compound & space group & case & theory & remark & result & observed \\
\hline
LaMg6Ga2 & P4/mmm & - & r2SCAN & - & modulus of rigidity (G) 34 GPa; Young modulus 84 GPa & - \\
RhTaO4 & I41md & - & HSE06 & - & computed minimum direct energy gap 2.76 eV & - \\
Fr4CuBr3 & Cmmm & - & PET-MAD-S 1.6+D3(BJ) (machine-learned potential) & doubtful: it relaxed to a cell whose proportions differ from the given one's by over 8% & VRH shear modulus G 3.89 GPa; VRH Young's modulus 10.59 GPa; VRH Poisson's ratio 0.361; aggregate compressional wave velocity V_P 1.852 km/s; aggregate shear-wave velocity V_S 0.864 km/s; Debye temperature (elastic) 79.89 K & - \\
Sc₂Li₂STe₃ & C2, No. 5 & fixed Li₂In₂STe₃ cell & PBEsol & - & frequency of the lowest Γ-point optical mode (negative values denote imaginary frequencies) 42.48 cm^-1; mean clamped-ion dielectric constant 6.008; n_∞ (orientational average) 2.451 & - \\
Pt₅GaAs (platinum gallium arsenide) & P4/mmm, No. 123 & point defect Ge_As, substitution level 1/4 & HSE06 & - & substitutional energy -0.42 eV & - \\
magnesium silicon phosphide & Pna2₁, No. 33 & absolute temperature 300 K & r2SCAN & - & ω at 50% κ_ph accumulation 65 cm^-1; ω at 90% κ_ph accumulation 171 cm^-1 & - \\
FeCo₂PdN (iron cobalt palladium nitride) & P4/mmm, No. 123 & - & LDA+SOC & - & density of states within about 0.2 eV of the Fermi energy 1.095 states/eV per atom; highest spin moment of any atom 2.576 μ_B; max. abs. orbital moment on a single atom 0.064 μ_B & - \\
CsLi₃Sn₄Br₁₂ (cesium lithium tin bromide) & Im3̄, No. 204 & - & r2SCAN+rVV10 & - & Sn quadrupolar asymmetry parameter η_Q 0.00; main component V_zz of the EFG tensor at Br 17.1 ×10²¹ V/m²; Br quadrupolar asymmetry parameter η_Q 0.77; abs(C_Q) for Br 128 MHz; highest zero-field quadrupole resonance frequency of the Br nuclei 69.8 MHz & - \\
Ce₂TeF₄ & R3̄m, No. 166 & - & r2SCAN+U & - & convex hull distance ΔE_hull 0.0 meV/atom; D_calc 6.50 g/cm3 & - \\
La₂Pd₂O₅ (lanthanum palladium oxide) & P4₂/m, No. 84 & point defect N_O, Wyckoff position 8k (0.2, 0.59, 0.24) & HSE06 & - & acceptor ionization energy (0/−) 1.50 eV; trap depth E_c − E_t (0/−) 1.37 eV & - \\
La₄Si₂O₇Se₃ & I4₁/amd, No. 141 & neutral point defect V_La, 16h site at (0, 0.01, 0.33), La-rich conditions & r2SCAN & - & E_f (unrelaxed) 10.92 eV & - \\
Ra₃Os₂O₉ (radium osmium oxide) & R3̄m, No. 166 & - & HSE06 & - & computed band gap 1.08 eV & - \\
MgZnCl₄ (magnesium zinc chloride) & I4₁cd, No. 110 & - & r2SCAN & - & ΔE_f -1.72 eV atom⁻¹ & - \\
intermetallic Ti₅Ni₄Zn & P4/mmm, No. 123 & - & r2SCAN & - & unscreened plasma frequency 4.07 eV; Fermi-surface rms average of v_F 3.27 ×10⁵ m/s; ρ_0 × λ 10.6 ×10⁻¹⁶ Ω m²; smallest principal plasma frequency 2.01 eV; ω_p,max 4.78 eV; product of bulk resistivity and mean free path (ρ_0λ) along the optimal axis 7.74 ×10⁻¹⁶ Ω m² & - \\
praseodymium oxyiodide & P4/nmm, No. 129 & absolute temperature 300 K & r2SCAN+rVV10 & - & ω at 50% κ_ph accumulation (100 nm grains) 71 cm^-1; ω at 90% κ_ph accumulation (100 nm grains) 377 cm^-1 & - \\
Zn₂GeSiP₄(101) slab & I4̄, No. 82 & Zn-terminated, with P and Ge beneath, from the bulk band edges & HSE06 & - & conduction band minimum below the vacuum level 3.20 eV & - \\
Tl₂Cu₂MnTe₄ (thallium copper manganese telluride) & C2/m, No. 12 & - & r2SCAN+rVV10 & - & total DOS at the Fermi energy calculated with SOC 0.45 per eV per atom & - \\
Al₂CuSe₃Br & Cm, No. 8 & - & LDA & - & ΔE_f -0.83 eV atom⁻¹ & - \\
Mg₂ZrTiO₆ (magnesium zirconium titanium oxide) & P4mm, No. 99 & point defect Ta_Ti, substitution level 1/4 & SCAN+rVV10 & - & net μ_spin per cell 1 μ_B; highest spin moment of any atom 0.327 μ_B & - \\
LiYSe₂ (lithium yttrium selenide) & R3m, No. 160 & - & RPA@r2SCAN & - & ΔE_f -1.91 eV atom⁻¹ & - \\
BaSn₃S₄ (barium tin sulfide) & Cmcm, No. 63 & - & r2SCAN+rVV10 & - & main component V_zz of the EFG tensor at Ba -3.89 ×10²¹ V/m²; Ba quadrupolar asymmetry parameter η_Q 0.22; abs(C_Q) for Ba 22.2 MHz; highest zero-field quadrupole resonance frequency of the Ba nuclei 11.2 MHz & - \\
intermetallic Cu₂Al & I4/mmm, No. 139 & fixed Au₂Al cell & PBEsol & - & density of states within about 0.2 eV of the Fermi energy 0.324 states/eV per atom; avg. Fermi velocity v_F 9.473 10⁵ m/s & - \\
Fr2AgMoCl6 & Fm-3m & - & r2SCAN+U+rVV10 & - & volume 28.1 Å^3/atom & - \\
cadmium uranate & R3̄m, No. 166 & - & HSE06 & - & volume 12.5 Å^3/atom & CdUO4 (Cmmm): volume = 14.09 Å³/atom (diffraction) \\